Calculated properties

When SnGeO3 [P-31m] is calculated with rev-vdW-DF2, the average volume per atom is 13.5 Å3/atom.

We ran DFT (r2SCAN) on rock-salt ZrAs and found that its average volume per atom is 20.3 Å3/atom. When ZrAs (P63/mmc) is measured, the volume is 20.16 Å³/atom (diffraction).

When Au2PdIn [P4/mmm] is calculated with DFT (r2SCAN), the average volume per atom is 17.5 Å3/atom.

When La3YCr4O16 [P1] is calculated with r2SCAN+U, the average volume per atom is 13.4 Å3/atom.

We ran DFT (PBEsol) on MgSc2Ge2 [P4/mbm] and found that its average volume per atom is 18.9 Å3/atom.

We ran r2SCANh on CuMg2InSe4 [Cm] and found that its average volume per atom is 25.4 Å3/atom.

When stannite Cu2CdGeS4 is calculated with DFT (r2SCAN), the average volume per atom is 19.8 Å3/atom. In experiments on Cu2CdGeS4 (Pmn21), the volume is 19.85 Å³/atom (diffraction).

When Mg2Al2Se5 [P-3m1] is calculated with PET-MAD-S 1.6+D3(BJ) (machine-learned potential), the average volume per atom is 22.9 Å3/atom.